Simulation summary

1. Zn2Ge3O8 [P4332], at 300 K: r²SCAN median free path ℓ of the phonons that carry heat 140 nm, median v$_{g}$ of heat-carrying phonons 3.6 km/s, median phonon lifetime (heat-carrying modes) 39 ps
2. tetragonal thallium silver copper iodide (Tl$_{2}$AgCuI$_{4}$) [I$\bar{4}$2m, No. 121]: r2SCAN+rVV10 unsigned quadrupole coupling constant (QCC) of Cu 4.62 MHz, maximum copper nuclear quadrupole resonance (NQR) frequency 2.31 MHz, principal component of the electric field gradient at the iodine site 9.87 ×10²¹ V/m², EFG asymmetry parameter η at the I site 0.22, unsigned quadrupole coupling constant (QCC) of I 164 MHz, maximum iodine nuclear quadrupole resonance (NQR) frequency 48.8 MHz
3. tetragonal NbRhIrGa intermetallic [I$\bar{4}$m2, No. 119]: r²SCAN mean Nb Bader volume 12.2 Å3, mean Rh Bader volume 16.2 Å3, mean Ir Bader volume 19.1 Å3, mean Ga Bader volume 12.0 Å3
4. chalcopyrite MgGeP$_{2}$: r²SCAN modulus of rigidity 35 GPa, modulus of elasticity in tension 90 GPa
5. Pnnm OsP2(101) on Fm-3m LiI(100): r2SCAN+rVV10 with HSE06 band edges valence band step from LiI to OsP$_{2}$ 1.65 eV, conduction band step from LiI to OsP$_{2}$ -1.93 eV
6. Li4TlF7 [F-43m], at 300 K: r²SCAN frequency at which the normalised accumulated lattice thermal conductivity reaches 50% 55 cm⁻¹, frequency at which the normalised accumulated lattice thermal conductivity reaches 90% 237 cm⁻¹
7. cubic TiTa$_{15}$Pt$_{16}$Ga$_{16}$ intermetallic [I$\bar{4}$3m, No. 217]: PBEsol formation energy from the elements -0.59 eV atom⁻¹
8. orthorhombic lanthanum palladium silicide (La$_{3}$Pd$_{5}$Si) [Imma, No. 74]: r²SCAN second-order elastic constant C$_{11}$ 118 GPa, second-order elastic constant C$_{12}$ 74.2 GPa, second-order elastic constant C$_{13}$ 73.4 GPa, second-order elastic constant C$_{22}$ 130 GPa, second-order elastic constant C$_{23}$ 78.0 GPa, second-order elastic constant C$_{33}$ 123 GPa
9. In3SbTe2 [C2/m], Cl substituting for Te, 1 in 10: PBEsol DOS near E$_{F}$ (about ±0.4 eV) 0.332 states/eV per atom
10. orthorhombic lutetium molybdenum nitride (LuMoN$_{3}$) [Ama2, No. 40]: HSEsol theoretical E$_{g}$ 1.90 eV
11. cubic SrTiO$_{3}$(100)/zinc-blende ZnTe(100) heterojunction: r2SCAN+rVV10 with HSE06 band edges valence band step from ZnTe to SrTiO$_{3}$ -2.08 eV, conduction band step from ZnTe to SrTiO$_{3}$ -0.78 eV
12. tetragonal calcium indium antimonide (CaInSb) [I4/mmm, No. 139]: r2SCAN+rVV10 optical dielectric constant (real part, 633 nm) -7.7, absorptive part ε$_{2}$ of the complex permittivity for 633 nm light 25
13. monoclinic HfNF [P2$_{1}$/m, No. 11]: r2SCAN+rVV10 volume per atom 12.3 Å3/atom
14. trigonal calcium tantalum niobium oxide (CaTaNbO$_{6}$) [P$\bar{3}$1c, No. 163]: r²SCAN K$_{0}$ 114 GPa
15. tetragonal ScRh$_{2}$Sn intermetallic [I4/mmm, No. 139]: r²SCAN K$_{0}$ 172 GPa
16. V3Mn4Al [Pmmm]: r²SCAN N_3d(E$_{F}$) of V in states/(eV·V atom) 0.32, N_3d(E$_{F}$) of Mn in states/(eV·Mn atom) 0.25, N_3p(E$_{F}$) of Al in states/(eV·Al atom) 0.24
17. orthorhombic lanthanum gold sulfide (LaAuS$_{2}$) [Pmma, No. 51]: r²SCAN formation energy from the elements -1.54 eV atom⁻¹
18. WIr2Al8 [Immm]: r²SCAN DOS at the Fermi level (SOC included) 0.15 per eV per atom, atomization energy per atom with SOC 5.03 eV atom⁻¹
19. triclinic C$_{12}$H$_{32}$Br$_{2}$CuO$_{10}$ [P$\bar{1}$, No. 2]: r2SCAN+rVV10 volume magnetization μ$_{0M}$ 0.023 T
20. rhombohedral CsGeAt$_{3}$ [R3m, No. 160]: r2SCAN shifted to the HSE06 gap+SOC long-wavelength refractive index 3.37, clamped-ion dielectric permittivity ε(∞) 11.4, optical constant n at 589 nm 2.94, zero-frequency electronic birefringence Δn(0) 0.080, 589 nm birefringence 0.239, direct optical absorption onset E$_{onset}$ at 1 μm⁻¹ 0.44 eV
21. beta-GaS: HSE06+D3 theoretical minimum vertical gap between the valence and conduction bands 2.76 eV, theoretical SOC-corrected band gap 2.18 eV, ρ 4.05 g/cc, energy above the convex hull of competing phases -86 meV/atom [measured: smallest direct gap = 2.83 eV (single crystal, 298 K, E0 reflection peak at zone centre, possibly excitonic, same for both polarizations), band gap = 2.5 eV, density = 3.86 g/cm³ (298 K)]
22. tetragonal Ca$_{3}$Pd$_{2}$Ag intermetallic [P4/mmm, No. 123]: r²SCAN average Bader charge of Ca 1.33 e, average Bader charge of Pd -1.44 e, average Bader charge of Ag -1.13 e
23. Gd2CBr [P63/mmc]: r²SCAN maximum phonon wavenumber 421 cm⁻¹, ⟨ω$_{ph}$⟩ 179 cm⁻¹, equivalent Debye temperature for the first phonon frequency moment 343 K, width of the largest phonon bandgap 159 cm⁻¹, zero-point energy correction 33.3 meV/atom, specific heat at constant volume at 298 K 0.226 J/g·K
24. tetragonal copper zinc tin sulfide (Cu$_{2}$ZnSnS$_{4}$) [P$\bar{4}$2c, No. 112]: r²SCAN E$_{hull}$ 3 meV/atom, cohesive energy of the solid 3.62 eV atom⁻¹, ρ 4.60 g/cc, DFT+SOC formation energy -0.572 eV atom⁻¹ [measured: Cu2ZnSnS4 (I-4): formation enthalpy = -467.6 kJ/mol; Cu2ZnSnS4 (kesterite, I-4): density = 4.6 g/cm³ (X-ray density from cell and atomic weights, approximate)]
25. WMo2STe3Se2 [Cm]: r2SCAN+rVV10 (remark: without LO-TO splitting) ω$_{max}$(Γ) 376 cm⁻¹
26. orthorhombic titanium vanadium nitride (Ti$_{3}$VN$_{4}$) [Cmmm, No. 65]: GFN1-xTB (tight binding) K$_{0}$ 226 GPa
27. orthorhombic Al$_{2}$Zn$_{4}$Ba$_{2}$SiGe [Amm2, No. 38], -1.5% uniaxial deformation along [001]: r2SCAN+SOC DOS near E$_{F}$ (about ±0.2 eV) 0.365 states/eV per atom, strain energy 0.974 meV/atom, tension-positive uniaxial stress -1.060 GPa
28. a-(HfO$_{2}$)$_{0.53}$(SiO$_{2}$)$_{0.47}$: r2SCAN+rVV10 (remark: a learned potential made the glass) mass density 5.896 g/cc, modulus of elasticity in tension 101.541 GPa, mean cation coordination number 5.172, average bond length 1.926 angstrom, formation energy per atom (E$_{form}$) -3.325 eV atom⁻¹
29. orthorhombic strontium magnesium bismuth antimonide (Sr$_{2}$MgBiSb) [Cmc2$_{1}$, No. 36], carbon replacing bismuth: HSE06 (remark: further charges may be stable) charge-state transition level (0/-) referenced to the VBM 0.40 eV, charge-state transition level (0/-) under the CBM 0.78 eV
30. tetragonal Zr$_{2}$Ni$_{2}$In intermetallic [P4/mbm, No. 127]: r²SCAN CIELAB lightness L* 78, a* -1, color parameter b* 1, chroma in the CIE L*a*b* colour space 2
31. orthorhombic Hf$_{2}$CuAl intermetallic [Amm2, No. 38]: r²SCAN DOS at the Fermi level (SOC included) 0.85 per eV per atom, atomization energy per atom with SOC 5.16 eV atom⁻¹
32. Bi3Se2S2 [C2/m]: r2SCAN+rVV10 N_6s(E$_{F}$) of Bi in states/(eV·Bi atom) 0.006, N_6p(E$_{F}$) of Bi in states/(eV·Bi atom) 0.66, N_4p(E$_{F}$) of Se in states/(eV·Se atom) 0.097, N_3p(E$_{F}$) of S in states/(eV·S atom) 0.091